First-principles data

Experimentally, unstrained NaF (Fm-3m) has a density of 2.808 g/cm³ (single crystal, 260 K). Experimentally, unstrained NaF (rock salt, Fm-3m) has a = 4.629 Å. PBEsol gives rock salt NaF (Fm-3m) (+2% uniaxial strain parallel to [111]) a lattice constant a of 4.661 Å, a density of 2.755 g/cm³, a mean distance to the nearest neighbour of 2.331 Å, a shortest distance from Na to its first shell of neighbours of 2.331 Å, a longest distance from Na to its first shell of neighbours of 2.331 Å and a mean transverse strain of -0.513 %.
PBEsol predicts that Pb substituting for Al in GaAlN2 (R3m) (1 in 7) has a lattice constant a of 3.190 Å, a lattice constant c of 15.56 Å, a mean distance from the doped site to its 4 nearest neighbours of 2.258 Å and a change in volume per atom of 4.665 %.
PBE gives Ta3Nb3Sb2 (Pmm2) a lattice constant a of 5.281 Å, a lattice constant b of 5.310 Å, a lattice constant c of 5.297 Å, a density of 11.91 g/cm³ and a mean distance to the nearest neighbour of 2.721 Å.
Experimentally, GaSb (F-43m) has a = 6.1 Å (cubic) and a density of 5.613 g/cm³ (300 K). PBEsol predicts that zinc blende GaSb (F-43m) has a lattice constant a of 6.115 Å, a density of 5.562 g/cm³, a mean distance to the nearest neighbour of 2.648 Å and a mean distance from Sb to its 4 nearest neighbours of 2.648 Å.
PBEsol predicts that CdZnS2 (P-4m2) has a lattice constant a of 3.928 Å, a lattice constant c of 5.654 Å, a density of 4.606 g/cm³, a mean distance to the nearest neighbour of 2.380 Å, a shortest distance from Cd to its first shell of neighbours of 2.508 Å and a longest distance from Cd to its first shell of neighbours of 2.508 Å.
PBEsol gives tetragonal IrAl<sub>2</sub> (P4/mmm) a lattice constant a of 4.252 Å, a lattice constant c of 2.795 Å, a density of 8.089 g/cm³ and a mean distance to the nearest neighbour of 2.544 Å.
Experiment gives Ti2Cd (I4/mmm) a = 2.865 Å (C11b). PBEsol gives tetragonal Ti<sub>2</sub>Cd (I4/mmm) a lattice constant a of 2.822 Å, a lattice constant c of 13.25 Å, a density of 6.550 g/cm³ and a mean distance to the nearest neighbour of 2.799 Å.
In experiments on Li2AuSn (F-43m) at ambient pressure, a = 6.438 Å (diffraction). PBEsol predicts that cubic Li<sub>2</sub>AuSn (F-43m) (external pressure of 8 GPa) has a lattice constant a of 6.235 Å, a density of 9.031 g/cm³, a mean distance to the nearest neighbour of 2.700 Å, a shortest distance from Sn to its first shell of neighbours of 2.700 Å, a longest distance from Sn to its first shell of neighbours of 2.700 Å and a change in volume of -9.112 %.
PBEsol predicts that tetragonal SnS<sub>2</sub> (I-42d) (remark: doubtful) has a lattice constant a of 5.739 Å.
Experimentally, CaCd2P2 (P-3m1) has a = 4.277, c = 7.031 Å (CaAl2Si2 type, X-ray diffraction) and a density of 4.87 g/cm³ (CaAl2Si2 type, X-ray density, X-ray diffraction). PBEsol predicts that trigonal CaCd<sub>2</sub>P<sub>2</sub> (P-3m1) has a lattice constant a of 4.252 Å, a lattice constant c of 6.932 Å, a density of 5.002 g/cm³ and a mean distance to the nearest neighbour of 2.672 Å.
PBE+D3(BJ) predicts that SeS2 (C2) (-1% biaxial strain in the (010) plane) has a lattice constant a of 7.062 Å, a lattice constant b of 4.341 Å, a lattice constant c of 9.219 Å, a density of 3.364 g/cm³, a mean distance to the nearest neighbour of 2.141 Å and a shortest distance from Se to its first shell of neighbours of 2.268 Å.
In experiments on unstrained RbYS2 (R-3m), a = 4.044 Å (X-ray diffraction). PBEsol gives RbYS2 (R-3m) (-2% biaxial strain in the (0001) plane) a lattice constant a of 3.937 Å, a lattice constant c of 22.94 Å, a density of 3.859 g/cm³, a mean distance to the nearest neighbour of 2.854 Å, a shortest distance from S to its first shell of neighbours of 2.722 Å and a longest distance from S to its first shell of neighbours of 2.722 Å.
PBEsol predicts that TaSiC2 (P-4m2) has a lattice constant a of 3.204 Å, a lattice constant c of 4.762 Å, a density of 7.915 g/cm³ and a mean distance to the nearest neighbour of 1.962 Å.
PBE predicts that Al3N2P (Imm2) has a lattice constant a of 3.340 Å, a lattice constant b of 10.14 Å, a lattice constant c of 4.719 Å, a density of 2.906 g/cm³, a mean distance to the nearest neighbour of 1.985 Å and a mean distance from P to its 4 nearest neighbours of 2.316 Å.
PBEsol gives NbMoCN (P3m1) a lattice constant a of 2.905 Å, a lattice constant c of 5.746 Å, a density of 8.496 g/cm³ and a mean distance to the nearest neighbour of 2.189 Å.
PBE gives orthorhombic ordered Zr<sub>0.5</sub>Ti<sub>0.5</sub>O<sub>2</sub> (Pmc2<sub>1</sub>) a lattice constant a of 3.902 Å, a lattice constant b of 9.426 Å and a lattice constant c of 6.193 Å.